First-principles data

As2 S1 Te2 [R-3m] by r²SCAN+D4 -> volume 25.8 Å³/atom
Ge1 H6 Hg1 [Fm-3m] by SevenNet-l3i5 (machine-learned potential) -> volume 11.6 Å³/atom
As3 U1 Y2 [I4/mmm] by DFT (r2SCAN) -> volume 24.9 Å³/atom
B1 In1 P1 Sb1 [R3m] by DFT (PBEsol) -> volume 20.5 Å³/atom
Cu2 Rh1 Ta1 [Pmmn] by DFT (PBEsol) -> volume 13.5 Å³/atom
Ca1 Cu2 Sn2 [I4/mmm] by r²SCAN-L -> volume 21.7 Å³/atom
triuranium octoxide [P-31m] by DFT (r2SCAN) -> volume 13.6 Å³/atom; vs experiment: volume = 15.12 Å³/atom (diffraction)
Ag2 Be1 Si1 Te4 [I-4] by DFT (r2SCAN) -> volume 28.1 Å³/atom
cadmium diarsenide [I4122], [001] axis strained uniaxially by +0.8% by hybrid DFT (HSE06) -> volume 25.6 Å³/atom
Cu1 F2 Mo1 O3 [P21/m] by DFT (r2SCAN) -> volume 12.7 Å³/atom
Bi1 Ga1 O4 [Cmmm] by MACE-MPA-0 (machine-learned potential) -> volume 12.4 Å³/atom
Ca1 Mg1 Mo2 N6 [P1], under biaxial strain of +1% in the (010) plane by DFT (PBEsol) (remark: doubtful: it relaxed to a cell whose proportions differ from the given one's by over 8%) -> volume 14.0 Å³/atom